At the r2SCAN, of the electrons alone, at long wavelengths level, RbVTeO6 in P21 shows an optical refractive index of 2.116 and a birefringence δ of 0.129. According to r2SCAN, of the electrons alone, at long wavelengths, RbBiSbF7 in P21 has an optical refractive index of 1.590 and a birefringence δ of 0.033. At the r2SCAN, of the electrons alone, at long wavelengths level, TlTaB$_{2}$O$_{6}$ in Pmn2$_{1}$, No. 31 shows an optical refractive index of 1.905 and a birefringence δ of 0.023. At the r2SCAN, of the electrons alone, at long wavelengths level, La$_{2}$(SO$_{4}$)$_{3}$ (lanthanum(III) sulfate) in C2/c, No. 15 shows an optical refractive index of 1.656 and a birefringence δ of 0.051. According to r2SCAN, of the electrons alone, half-Heusler ZrPtSn has an optical refractive index of 3.949 and a birefringence δ of 0.000. At the r2SCAN, of the electrons alone, at long wavelengths level, CuP$_{2}$ (copper diphosphide) in P2$_{1}$/c, No. 14 shows an optical refractive index of 3.810 and a birefringence δ of 0.157. According to r2SCAN, of the electrons alone, at long wavelengths, Be$_{7}$GeN$_{6}$ in R$\bar{3}$m, No. 166 has an optical refractive index of 2.136 and a birefringence δ of 0.146. At the HSE06, of the electrons alone, at long wavelengths level, AlO(OH) (aluminium oxyhydroxide) in Pmn2$_{1}$, No. 31 shows an optical refractive index of 1.726 and a birefringence δ of 0.059. Experimentally, AlO(OH) (boehmite, Cmcm) has a refractive index of 1.65 (at 589 nm). Experimentally, AlO(OH) (diaspore, Pnma) has a size of the birefringence of 0.048 (single crystal, at 589 nm). According to r2SCAN, of the electrons alone, at long wavelengths, Ca$_{2}$SbO$_{3}$(OH)$_{3}$ in P6$_{3}$cm, No. 185 has an optical refractive index of 1.705 and a birefringence δ of 0.009. According to r2SCAN, of the electrons alone, at long wavelengths, Li$_{5}$NCl$_{2}$ in P$\bar{3}$m1, No. 164 has an optical refractive index of 1.835 and a birefringence δ of 0.026. At the r2SCAN, of the electrons alone, at long wavelengths level, NaScSi2O6 in C2/c shows an optical refractive index of 1.717 and a birefringence δ of 0.028. As measured, it has a refractive index of 1.683 (at 589 nm, least principal value, optical measurement). At the PBEsol, of the electrons alone, at long wavelengths level, NaSi$_{2}$BO$_{6}$ in P4$_{3}$, No. 78 shows an optical refractive index of 1.597 and a birefringence δ of 0.000. At the PBEsol, of the electrons alone level, calcium lead fluoride (CaPb$_{2}$F$_{6}$) in Immm, No. 71 shows an optical refractive index of 1.754 and a birefringence δ of 0.013. At the r2SCAN, of the electrons alone, at long wavelengths level, TiOF$_{2}$ (titanium oxydifluoride) in P4/mmm, No. 123 shows an optical refractive index of 2.033 and a birefringence δ of 0.938. At the r2SCAN, of the electrons alone, at long wavelengths level, BaZn2O3 in Cmc21 shows an optical refractive index of 1.997 and a birefringence δ of 0.030. At the r2SCAN, of the electrons alone, at long wavelengths level, lanthanum vanadium oxide (LaV$_{3}$O$_{9}$) in P2$_{1}$/m, No. 11 shows an optical refractive index of 2.073 and a birefringence δ of 0.164. According to r2SCAN, of the electrons alone, at long wavelengths, barium hafnium oxide (Ba$_{2}$HfO$_{4}$) in I4/mmm, No. 139 has an optical refractive index of 2.018 and a birefringence δ of 0.026. At the r2SCAN, of the electrons alone, at long wavelengths level, PbBr$_{2}$O$_{4}$ in Fddd, No. 70 shows an optical refractive index of 2.188 and a birefringence δ of 0.412. At the LDA, of the electrons alone level, lithium aluminum bromide in Cmcm shows an optical refractive index of 1.890 and a birefringence δ of 0.030. At the r2SCAN, of the electrons alone, at long wavelengths level, lithium beryllium nitride (LiBeN) in P2$_{1}$/c, No. 14 shows an optical refractive index of 2.037 and a birefringence δ of 0.079. According to r2SCAN, of the electrons alone, at long wavelengths, layered perovskite K$_{2}$SrTa$_{2}$O$_{7}$ has an optical refractive index of 1.959 and a birefringence δ of 0.111. According to r2SCAN, of the electrons alone, at long wavelengths, thortveitite-type magnesium diphosphate has an optical refractive index of 1.623 and a birefringence δ of 0.033. In experiments on Mg2P2O7 (P21/c), the refractive index is 1.602.